Calculated properties

[r2SCAN] monoclinic BaBiO3 (C2/m), neutral V_Bi (site 1 of 2), 30 atoms per supercell: DOS within ~0.4 eV of EF = 0.082 states/eV per atom
[HSE06] silver palladium oxide Ag2PdO2 (Immm): atomic volume = 14 Å³ per atom [measured: volume 13.56 Å³/atom (diffraction)]
[r2SCAN] α-Ti (P63/mmc), -2.4% biaxial strain in the (0001) plane: lowest optical phonon frequency at Γ (imaginary shown as negative) = 139.7 1/cm, phonon-limited basal-plane resistivity at 300 K = 44.28 μΩ·cm, phonon contribution to the c-axis resistivity at 300 K = 40.35 μΩ·cm, electron-phonon coupling constant λ = 0.486, mean free path of electrons at 300 K = 3.233 nm [measured: unstrained Ti (hcp (α), P63/mmc): resistivity 46.9 μΩ cm (single crystal, in the basal plane, 300 K); unstrained Ti (hcp, P63/mmc): electron–phonon coupling constant 0.38; unstrained Ti (hexagonal, P63/mmc): resistivity 48 μΩ cm (single crystal, along c, 298 K)]
[r2SCAN] UAsP (P4/nmm): ρ_calc = 9.22 g/cc, E_compound − E_competing phases = -36 meV per atom, cohesive energy Ec = 4.87 eV/atom, total DOS at the Fermi energy = 0.38 per eV per atom
[r2SCAN] Cr2SeS2 (C2/c) (remark: the magnetic order is undecided): largest site-resolved magnetic moment = 2.74 μB, volume magnetization μ0M = 0.19 T, ferromagnetic stabilization energy relative to the lowest competing magnetic order = -6 meV per magnetic atom
[AFQMC on cohesion (with the RPA's size correction)] SrAlSiH (P3m1): AFQMC atomization energy per atom = 3.58 eV/atom, fraction of the cohesive energy due to electron correlation = 35 %
[PET-OMAD-S+D3(BJ) (machine-learned potential)] Sn3Ge3N8 (P-6): Hill-averaged shear modulus GH = 56.86 GPa, Hill Young's modulus EH = 143.2 GPa, c11 = 162.8 GPa, c12 = 72.98 GPa, c13 = 38.37 GPa, c33 = 278.3 GPa
[TPSS] Sc2GaAlN4 (R3m): computed bandgap = 0.8 eV